Calculated properties

NiCu3 (space group Pmmm) | r²SCAN | electron phonon coupling lambda: 0.10 | three lowest branches share of lambda: 32 % | superconducting temperature: 0.00 K | superconducting temperature anisotropic: 0.00 K | Sommerfeld coefficient with phonon enhancement: 4.7 mJ/(K² mol of formula units) | states of both spins at Fermi level: 0.45 per eV per atom
La₇Rh₃ (space group P6₃mc) | r²SCAN | electron phonon coupling lambda: 0.87 | three lowest branches share of lambda: 10 % | superconducting temperature: 3.6 K | superconducting temperature anisotropic: 3.5 K | superconducting temperature by McMillan's formula: 3.7 K | superconducting temperature by Allen and Dynes formula: 3.9 K; vs observed: electron–phonon coupling constant 0.64 (by McMillan's formula, McMillan formula from Tc and heat-capacity Debye temperature), superconducting temperature 2.58 K (D10_2)
Sc3InO (space group Pm-3m) | r²SCAN | electron phonon coupling lambda: 0.35 | three lowest branches share of lambda: 13 % | superconducting temperature: 0.13 K | superconducting temperature anisotropic: 0.28 K | superconducting temperature by McMillan's formula: 0.15 K | superconducting temperature by Allen and Dynes formula: 0.15 K
Y3RhAu2In3 (space group P-62m) | PBEsol with spin–orbit coupling | electron phonon coupling lambda: 0.48 | three lowest branches share of lambda: 42 % | superconducting temperature: 0.46 K | superconducting temperature anisotropic: 0.84 K | superconducting temperature by McMillan's formula: 0.57 K | superconducting temperature by Allen and Dynes formula: 0.58 K